Crystal & Symmetry & System & Theory & Remark & Result & experimental value \\
\hline
FrGdCuS$_{3}$ & Cmcm & - & r2SCAN+rVV10 & - & site-resolved magnetic moment (Gd) 6.95 μ_B; site-resolved magnetic moment (Cu) -0.37 μ_B & - \\
Y$_{3}$InO & I4/mmm & - & DFT (r2SCAN) & - & density of electronic states at ε$_{F}$ 0.55 per eV per atom & - \\
Ag$_{2}$PtF$_{6}$ & R-3 & +1.5% shear deformation between [1-100] and [0001] & hybrid DFT (HSE06) & doubtful: it relaxed to a cell whose proportions differ from the given one's by over 8% & calculated band gap E$_{g}$ 4.37 eV & - \\
Sr$_{3}$CaHf$_{4}$O$_{12}$ & Pm & - & DFT (r2SCAN) & - & ε$_{∞}$ (r2SCAN) 4.08 & - \\
LiLa$_{4}$AuO$_{8}$ & Cmmm & electrons in the conduction band & r2SCAN + SOC & - & thermopower S with 1e+18 carriers/cm³ at 300 K -602 μV/K; thermopower S with 1e+19 carriers/cm³ at 300 K -403 μV/K; thermopower S with 1e+20 carriers/cm³ at 300 K -206 μV/K; thermopower S with 1e+21 carriers/cm³ at 300 K -41 μV/K & - \\
Zr$_{5}$Sb$_{3}$P & P6$_{3}$/mcm & - & DFT (r2SCAN) & - & elastic stiffness C11 228 GPa; elastic stiffness C12 87.0 GPa; elastic stiffness C13 77.6 GPa; elastic stiffness C33 150 GPa; elastic stiffness C44 56.4 GPa & - \\
Fr$_{2}$MoF$_{5}$ & P4/mmm & - & r2SCAN+U & - & average volume of francium atoms by Bader partitioning 39.3 Å³; average volume of molybdenum atoms by Bader partitioning 12.4 Å³; average volume of fluorine atoms by Bader partitioning 16.1 Å³ & - \\
Ca$_{4}$Mg$_{3}$Ir$_{2}$ & C2/m & - & DFT (r2SCAN) & - & real part of the relative permittivity at 633 nm -5.7; imaginary part of the dielectric function at 633 nm 11 & - \\
K$_{2}$CuH$_{3}$ & Cmce & - & DFT (r2SCAN) & - & calculated direct gap E$_{g}$^dir 2.59 eV & - \\
V$_{6}$O$_{7}$F$_{5}$ & P1 & - & r2SCAN+U & - & valence band effective density of states N$_{v}$ at 300 K 4.9e+19 cm⁻³; energy separation to the next valence band of the same spin 0.15 eV; magnitude of the VBM offset between spin channels 2.51 eV & - \\
benitoite-type TlGe$_{3}$TaO$_{9}$ & - & evaluated at temperature T = 300 K & DFT (r2SCAN) & - & phonon thermal conductivity (κ$_{ph}$) 0.92 W/(m·K); lattice thermal conductivity κ$_{pure}$ of isotopically pure material 0.93 W/(m·K); polycrystalline lattice thermal conductivity (100 nm grain size) 0.90 W/(m·K); phonon thermal diffusivity D$_{ph}$ 0.47 mm²/s; volumetric heat capacity at constant volume 1.96 MJ/(m³ K) & - \\
BaFe$_{2}$Se$_{3}$ & Pnma & - & vdW-DF3-opt2 & - & spin moment per Fe atom 2.23 μ_B & ordered moment 2.8 μB (orthorhombic Pnma, powder, for Fe, neutron scattering) \\
La$_{2}$Hf$_{2}$O$_{5}$Te$_{2}$ & I4/mmm & - & r2SCAN and r2SCAN+rVV10 & - & high-frequency relative permittivity 6.12; vibrational part of the static dielectric constant 9.65; real part of the refractive index 2.47; Δn 0.213; below-gap reflectance 0.180; electronic polarizability α$_{e}$ 33.7 Å³ per formula unit & - \\
triclinic Na2LiIBr6 & P1 & - & r2SCAN+rVV10 & - & calculated band gap E$_{g}$ 1.71 eV & - \\
ScZrNi$_{2}$ & Fm-3m & - & AM05 & - & enthalpy of formation -0.42 eV per atom & - \\
NaMg$_{2}$AlTe$_{4}$ & I-42m & pressurized to 1.5 GPa & DFT (r2SCAN) & doubtful: it relaxed to a cell whose proportions differ from the given one's by over 8% & lowest ω$_{opt}$(Γ) (< 0 if imaginary) 43.04 1/cm; average ε$_{∞}$ 5.077; n$_{avg}$ (long-wavelength limit, mean over directions) 2.253; birefringence (n$_{e}$ − n$_{o}$) 0.009 & - \\
perovskite calcium metaplumbate & - & - & DFT (r2SCAN) & - & density 7.17 g/cm3; ΔE vs. competing phases 17 meV per atom; cohesive energy 4.63 eV per atom & - \\
FrMnCmSe3 & Cmcm & - & r2SCAN+rVV10 & - & m$_{h}$* (∥ a) 2.4 m_e; hole effective mass along the c axis 4.5 m_e; b-axis hole mass m$_{h}$,b 4.5 m_e & - \\
MgAu2AgAl2 & P-3m1 & - & DFT (PBEsol) & - & lowest ω$_{opt}$(Γ) (< 0 if imaginary) 59.19 1/cm; basal-plane ρ$_{e}$-ph at 300 K 7.168 uOhm cm; ρ$_{c}$ (phonon-limited, 300 K) 9.526 uOhm cm; dimensionless electron–phonon coupling λ$_{el}$-ph 0.354; electron mean free path at 300 K 14.89 nm & - \\
Ti$_{2}$IrCu & Fm-3m & - & DFT (r2SCAN) & - & nearest-neighbour Ti–Cu distance 2.67 Å; nearest-neighbour Ti–Ir distance 2.67 Å & - \\
ZnInAlO$_{4}$ & Cmcm & O(1s) photoemission peak & hybrid DFT (HSE06) & - & VBM-referenced binding energy (BE) 527.24 eV & - \\
SrCa$_{3}$Ge$_{2}$ & Pmc2$_{1}$ & interstitial strontium & hybrid DFT (HSE06) & further charges may be stable & (2+/+) thermodynamic transition level above the valence band edge 0.79 eV; (2+/+) thermodynamic transition level below the conduction band edge 0.03 eV; (+/0) thermodynamic transition level above the valence band edge 0.82 eV; donor ionization energy (+/0) 0.00 eV & - \\
Pb$_{4}$MgSe$_{5}$ & I4 & temperature: 600, bands: hse06, carriers: electrons, doping: 19 & perturbation theory (r2SCAN) & - & electronic contribution to the dielectric constant as entered in AMSET 13.6 & - \\
Hf$_{2}$ZrN$_{2}$ & R-3m & - & DFT (r2SCAN) & - & nearest-neighbour Hf–N distance 2.27 Å; nearest-neighbour Zr–N distance 2.29 Å & - \\
TiSe & Pnma & - & GAM & - & volume 17.8 A^3/atom & volume 17.56 Å³/atom (diffraction) \\
ZnFe$_{2}$O$_{4}$ (ZFO) & Imma & temperature: 300, grain: 50, mass of: Zn, mass: 24.0 & Boltzmann equation in r2SCAN+U, with Zn's mass set to 24 & - & mean fractional linewidth ⟨Γ/ω⟩ at T = 300 K from the phonon BTE (r2SCAN+U, one element assigned a different mass) 2.01 %; interband tunnelling share of the lattice thermal conductivity at 300 K (Boltzmann equation, r²SCAN+U, modified mass for one element) 3.82 %; 4ph share of the total scattering rate of heat-carrying phonons at 300 K (r2SCAN+U phonon BTE, mass substitution on one element) 5.4 %; mean free path above which phonons carry half of the heat at 300 K (Boltzmann transport equation, r²SCAN+U, altered mass for one element) 104.1 nm & - \\
La$_{3}$Pd$_{4}$ & Cmcm & - & DFT (r2SCAN) & - & plasma energy 2.79 eV; rms Fermi velocity ⟨v_F²⟩^(1/2) 3.32 ×10⁵ m/s; product of electrical resistivity ρ and carrier mean free path λ 22.7 ×10⁻¹⁶ Ω m²; lowest plasma frequency ω$_{p}$ 2.46 eV; maximum Drude plasma frequency 3.00 eV; ρ × λ (best axis) 20.0 ×10⁻¹⁶ Ω m² & - \\
B1 quicklime & - & biaxially strained by +2% in the (110) plane & BLYP+D3 & - & volume 14.2 A^3/atom & unstrained CaO (Fm-3m): volume 13.94 Å³/atom (298 K, diffraction) \\
Cu2Al5 & R-3m & neutral Cu vacancy, 49-atom cell & r2SCAN+rVV10 & - & density of states N(E) averaged over approximately E$_{F}$ ± 0.4 eV 0.327 states/eV per atom & - \\
Sc$_{2}$TaAg & P4/mmm & - & DFT (r2SCAN) & - & Fermi-level DOS projected onto Sc 3d orbitals (per eV per Sc atom) 1.05; Fermi-level DOS projected onto Ta 5d orbitals (per eV per Ta atom) 0.92; Fermi-level DOS projected onto Ag 4d orbitals (per eV per Ag atom) 0.048 & - \\
Fe$_{3}$Ni$_{4}$Al & I4/mmm & - & DFT (r2SCAN) & - & plasma energy 6.04 eV; rms Fermi velocity ⟨v_F²⟩^(1/2) 5.84 ×10⁵ m/s; product of electrical resistivity ρ and carrier mean free path λ 9.26 ×10⁻¹⁶ Ω m²; lowest plasma frequency ω$_{p}$ 6.01 eV; maximum Drude plasma frequency 6.11 eV; ρ × λ (best axis) 9.01 ×10⁻¹⁶ Ω m² & - \\
Fe$_{6}$Co(0001) surface & R-3m & 17.0 Å thick layer & PBEsol+DMFT & - & largest screened d-shell local moment in the paramagnetic phase 2.614 μ_B; largest instantaneous d-shell magnetic moment 2.805 μ_B & - \\